Calculated properties

1. LaFe2Si2 (I4/mmm): r²SCAN states at the Fermi level 0.53 per eV per atom
2. MgIn2Se4 (R-3m): r2SCAN+SOC (remark: The undoped crystal's own electrons and holes change the coefficient by 10 μV/K or more up to 10¹⁹ per cm³ at 900 K, and the second set's often at heavier doping and lower temperature too. Those values, of which some even have their sign reversed, hang on the gap, and on giving electrons and holes the same relaxation time. r2SCAN usually makes a gap too narrow. HSE06 gives these bands a gap of 1.17 eV) undoped conductivity over relaxation time (a, 600 K) 0.0036 ×10¹⁸ per Ω m s, undoped conductivity over relaxation time (a, 900 K) 0.077 ×10¹⁸ per Ω m s, undoped conductivity over relaxation time (c, 600 K) 0.0027 ×10¹⁸ per Ω m s, undoped conductivity over relaxation time (c, 900 K) 0.057 ×10¹⁸ per Ω m s
3. Ag6CdF12 (R-3): r²SCAN magnetic moment 0.21 μB/atom
4. La2NiN3 (Immm): r²SCAN elastic constant (C44) 76.1 GPa, elastic constant (C55) 78.9 GPa, elastic constant (C66) 80.7 GPa
5. Ac4Se3SBr4 (I-42m): PET-OMat-S (machine-learned potential) volume 34.1 Å³/atom
6. NbO2I (Pnma): HSE06+SOC undoped Seebeck coefficient (900 K) -67 μV/K
7. Ba5Cu40P20Cl (I4/m), NM calculation: r²SCAN density 6.34 g/cm³, cohesive energy 3.88 eV/atom, states at Fermi level 0.276 per eV per atom
8. stillwellite-type LaGeBO5 (P31), antisite Ge on the La sublattice: HSE transition level above valence band (+1/-1) 1.97 eV, transition level below conduction band (+1/-1) 4.12 eV
9. β-CuAlO2: HSE formation energy -2.08 eV/atom
10. ThPb (Pm-3m): r2SCAN+SOC (remark: doubtful) mean Fermi velocity 2.535 10⁵ m/s
11. B-Gd2O3: r²SCAN volume 14.5 Å³/atom [measured: Gd2O3 (Ia-3): volume = 15.70 Å³/atom (diffraction)]
12. Y3CuGa2 (Pnma): r²SCAN electrons per atom (filled shells, Ga 4p) 2.7, band centre from the Fermi level (filled shells, Ga 4p) -1.54 eV